Computed values

Compound  Symmetry  Case  measured  Method  Remark  Average volume per atom [A^3/atom]
TiSn3Se8  P2/m  -  -  r2SCAN+D3(BJ)  -  25.3
TaGa2Ge2  Cmcm  -  -  DFT (r2SCAN)  -  18.4
TiMo3B4  Pmm2  -  -  DFT (r2SCAN)  -  10.3
PbSnS2  Pmc21  -  -  r2SCAN+rVV10  -  25.2
Tl2CrNp2S6  C2/m  -  -  r2SCAN+rVV10  -  26.2
FeIr2Co  Pmmn  ε_biax = -1% in the (001) plane  -  DFT (r2SCAN)  doubtful  12.7
CdZn3O4  P63mc  -  -  DFT (r2SCAN)  -  12.8
Cs5CuPoO2  P4/mmm  -  -  r2SCAN+rVV10  -  37.3
ordered Ta0.5Nb0.5Ge2  C2/m  -  -  PET-OMat-S (machine-learned potential)  -  16.6
Cs3SnF7  P4/mbm  -  -  DFT (r2SCAN)  -  21.1
Fe2SBr2  Pnma  -  -  r2SCAN+rVV10  -  24.5
Ti2SnO5  P21  -  -  r2SCAN+rVV10  -  12.7
NbSeI  R3m  -  NbSeI (F-43m): volume = 26.11 Å³/atom (diffraction)  r2SCAN+rVV10  -  26.5
ZrTaV2Se6  P-1  -  -  r2SCAN+rVV10  -  20.8
LiTeO2Br  P21/m  -  -  r2SCAN+rVV10  -  17.1
NbS  P-6m2  -  volume = 15.55 Å³/atom (diffraction)  MACE-MPA-0 (machine-learned potential)  -  15.5
WTe3O12  P-1  -  -  r2SCAN+rVV10  -  11.6
CoPt2Ni9  P-3m1  ε_biax = -1% in the (0001) plane  -  DFT (r2SCAN)  -  11.4
Sc2SeSBr2  Pmm2  -  -  r2SCAN+rVV10  -  25.9
Ge2B2O7  C2/m  -  -  hybrid DFT (HSE06)  -  8.4
LiNbO3-type MgTiO3  R3c  +2% biaxial strain in the (10-10) plane  unstrained MgTiO3 (R-3): volume = 10.25 Å³/atom (diffraction)  LDA+U  -  10.2
Sr2CaSn8  C2/m  -  -  DFT (r2SCAN)  -  31.2
LiCrS2  P-3m1  -  volume = 15.57 Å³/atom (diffraction)  DFT (r2SCAN)  -  15.8
Cr2Si  Pnma  -  -  DFT (r2SCAN)  -  13.3